{"formula": "GeF2 (P212121, Z = 4, diffraction)", "source": "measured", "unit cell volume [Å³]": 200.7}
{"formula": "CuBiTeO (P4/nmm, Z = 2, powder XRD)", "source": "measured", "unit cell volume [Å³]": 155.7}